We ran r2SCAN meta-GGA on barium thioaluminate (space group P3₁21, trigonal) and found that its volume is 25.7 Å³/atom. We ran HSE06 hybrid DFT on SiN2 (space group Pa-3) and found that its calculated Eg (direct) is 7.32 eV. We ran PBE+D3(BJ) on a freestanding sheet of 4H-tin disulfide (space group P6₃mc, hexagonal) (2-layer stack) and found that its calculated E_gap is 1.46 eV. As measured, bulk SnS2 (4-layer polytype, P63mc) has a band gap of 2.22 eV (optical absorption). When Tl₂Zn₃Se₄ (thallium zinc selenide) (space group Ibam, orthorhombic) is calculated with r2SCAN+rVV10, the theoretical density is 6.82 g cm⁻³ and the cohesive energy Ec is 2.93 eV atom⁻¹. When ScAuO2 (space group P63/mmc) is calculated with HSE06 hybrid DFT, the calculated minimum direct band gap is 2.989 eV. We ran DFT (PBEsol) on indium nitride (space group F4̄3m, cubic) and found that its Voigt–Reuss–Hill shear modulus is 52.70 GPa, its Hill Young's modulus EH is 139.9 GPa, its second-order elastic constant C11 is 172.3 GPa, its second-order elastic constant C12 is 116.3 GPa, its second-order elastic constant C44 is 80.33 GPa and its Γ-point frequency of the computational cell's topmost phonon branch is 560.5 cm-1. We ran a learned potential, quasi-harmonic to first order, on a structure that the potential relaxed and DFT didn't on TiNiGe (titanium nickel germanide) (space group Pnma, orthorhombic) and found that its mean linear thermal expansivity at 300 K calculated with a machine-learned force field (MLFF) is 9.6 ×10⁻⁶ K⁻¹, its mean linear thermal expansion coefficient from 300 to 1000 K predicted by a machine-learning potential is 10.3 ×10⁻⁶ K⁻¹, its MLIP-predicted mode-averaged Gruneisen parameter at T = 300 K is 1.69, its (∂P/∂T)_V at 300 K from a machine-learned interatomic potential is 4.62 MPa/K, its lattice thermal expansion coefficient (1/a)(da/dT) at 300 K with an ML potential is 7.5 ×10⁻⁶ K⁻¹ and its coefficient of thermal expansion in the b direction at 300 K calculated with a machine learning interatomic potential is 13.2 ×10⁻⁶ K⁻¹. We ran r2SCAN meta-GGA on Rh₂CdGe (rhodium cadmium germanide) (space group I4/mmm, tetragonal) and found that its theoretical density is 10.79 g cm⁻³, its cohesive energy Ec is 4.22 eV atom⁻¹ and its electronic density of states at the Fermi level N(EF) is 0.51 per eV per atom.